DFT results

Crystal; Space group; System; Theory; Remark; Result; observed
SnIn2MgAs4; I-42m; -; revTPSS; -; "calculated largest gap near E_F 0.341 eV; calculated occupied-unoccupied gap 0.341 eV"; -
Ni2SrF6; P-31m; substitutional Pt impurity at the Ni site (Pt_Ni), 1 in 6; r²SCAN; -; "calculated largest gap near E_F 2.330 eV; calculated occupied-unoccupied gap 2.330 eV"; -
Ba4Ta2O9; P63/m; Lu substituting for Ba (site 3 of 3), 1 in 8; HSE06; -; "calculated largest gap near E_F 3.522 eV; calculated occupied-unoccupied gap 1.495 eV; net spin magnetisation per cell 1 Bohr magnetons; maximum atom-resolved spin moment 0.235 Bohr magnetons"; -
GaIn3TeS3; Pm; substitutional Sn impurity at the In site (Sn_In) (next to 1 In and 3 S), 16.7% Sn; TM; -; "calculated largest gap near E_F 0.514 eV; calculated occupied-unoccupied gap 0.000 eV"; -
LiCa2AgCl6; R3; -; M08-HX; -; "calculated largest gap near E_F 7.842 eV; calculated occupied-unoccupied gap 7.842 eV"; -
RbSbS2; P-1; -; r²SCAN; -; "calculated largest gap near E_F 1.983 eV; calculated occupied-unoccupied gap 1.983 eV"; -
SnCuScS3; Cmc2_1; substitutional Cl impurity at the S site (Cl_S) (next to 1 Cu, 2 Sc and 1 Sn), 5.56% Cl; vdW-DF-cx; -; "calculated largest gap near E_F 1.130 eV; calculated occupied-unoccupied gap 0.000 eV"; -
ZnHg2CdS4; P3m1; substitutional Ga impurity at the Cd site (Ga_Cd), 1 in 4; r²SCAN; -; "calculated largest gap near E_F 0.343 eV; calculated occupied-unoccupied gap 0.000 eV"; -
RbSO2H; C2/m; substitutional Ra impurity at the Rb site (Ra_Rb) (5-fold site), 1 in 8; DD-PBE0; -; "calculated largest gap near E_F 3.869 eV; calculated occupied-unoccupied gap 3.869 eV; net spin magnetisation per cell 1 Bohr magnetons; maximum atom-resolved spin moment 0.372 Bohr magnetons"; -
tetragonal BaO2; I4/mmm; -; GW (G0W0@r²SCAN); -; "calculated largest gap near E_F 3.991 eV; calculated occupied-unoccupied gap 3.991 eV"; -
GaScY6N8; R-3m; neutral N-site vacancy (V_N) (site 4 of 4), 48-atom cell; PBEsol; -; "calculated largest gap near E_F 0.424 eV; calculated occupied-unoccupied gap 0.000 eV"; -
BiRhSe; P2_13; substitutional Pt impurity at the Rh site (Pt_Rh), 1 in 8; TASK; -; "calculated largest gap near E_F 0.363 eV; calculated occupied-unoccupied gap 0.000 eV"; -
inverse spinel Ga2CuO4; Imma; -; r²SCAN; -; "calculated largest gap near E_F 0.761 eV; calculated occupied-unoccupied gap 0.761 eV"; Ga2CuO4 (amorphous): optical gap = 3.59 eV (film, as-deposited by RF sputtering, not crystallized, Tauc plot)
GaInSc3N5; Imm2; substitutional Al impurity at the In site (Al_In), 1 in 5; GW (G0W0@r²SCAN); -; "calculated largest gap near E_F 2.051 eV; calculated occupied-unoccupied gap 2.051 eV"; -
PbZr3O8; I-42m; -; HSE06; -; "calculated largest gap near E_F 3.840 eV; calculated occupied-unoccupied gap 3.840 eV"; -
I; Cmcm; -; HSE06+D3(BJ); -; "calculated largest gap near E_F 2.071 eV; calculated occupied-unoccupied gap 2.071 eV"; I (phase not stated): band gap = 1.3 eV (approximate)
M-type TaGdO4; C2/c; substitutional Bi impurity at the Ta site (Bi_Ta), 1 in 4; HSEsol; -; "calculated largest gap near E_F 3.802 eV; calculated occupied-unoccupied gap 3.802 eV; net spin magnetisation per cell 28 Bohr magnetons; maximum atom-resolved spin moment 6.937 Bohr magnetons"; -
rock-salt CdSe; -; substitutional Br impurity at the Se site (Br_Se), 1 in 16; HSE06; -; "calculated largest gap near E_F 0.308 eV; calculated occupied-unoccupied gap 0.000 eV"; undoped CdSe (P63mc): band gap = 1.73 eV (bulk)
CdVO3; Pnma; neutral O vacancy (4-fold site), 40-atom cell; r²SCAN; -; "calculated largest gap near E_F 0.772 eV; calculated occupied-unoccupied gap 0.772 eV"; -
PbTiO3; P21/m; Sn substituting for Pb, 1 in 6; r²SCAN; -; "calculated largest gap near E_F 2.731 eV; calculated occupied-unoccupied gap 2.731 eV"; -
TlAlI4; P21/c; neutral Al-on-Tl antisite, 24-atom cell; GW (G0W0@PBE); -; "calculated largest gap near E_F 4.533 eV; calculated occupied-unoccupied gap 4.533 eV"; -
Al5NAs4; Cm; -; HSE06; -; "calculated largest gap near E_F 1.321 eV; calculated occupied-unoccupied gap 1.321 eV"; -
MgHN; Ama2; substitutional C impurity at the N site (C_N), 1 in 16; GW (G0W0@r²SCAN); doubtful; calculated largest gap near E_F 2.427 eV; -
Ga2In4PAs5; C2; -; HSEsol; -; "calculated largest gap near E_F 0.606 eV; calculated occupied-unoccupied gap 0.606 eV"; -
TiO2-II; Pbcn; -; BLYP; -; "calculated largest gap near E_F 2.683 eV; calculated occupied-unoccupied gap 2.683 eV"; TiO2 (Pbcn): band gap = 3.18 eV (powder, nanostructure, valence-loss EELS and UV-VIS diffuse reflectance)
GaIn3S3Se3; R3; neutral Ga-site vacancy (V_Ga), 40-atom cell; HSE06; doubtful: a missing or small moment may come from starting with too little spin, or none; "calculated largest gap near E_F 0.571 eV; calculated occupied-unoccupied gap 0.000 eV"; -
chalcopyrite ZnSiP2; I-42d; substitutional Pb impurity at the Si site (Pb_Si), 25% Pb; LDA; -; "calculated largest gap near E_F 0.769 eV; calculated occupied-unoccupied gap 0.769 eV"; undoped ZnSiP2 (I-42d): band gap = 2.14 eV (124 K, pseudodirect or indirect, weak, E perpendicular to c, possibly defect-related, absorption)
Nb2SrBa3O9; P-3m1; -; r²SCAN; -; "calculated largest gap near E_F 3.461 eV; calculated occupied-unoccupied gap 3.461 eV"; -
Sn4GeS4Se6; P3m1; substitutional Si impurity at the Sn site (Si_Sn) (site 2 of 4), 1 in 12; HSE12s; -; "calculated largest gap near E_F 0.683 eV; calculated occupied-unoccupied gap 0.683 eV"; -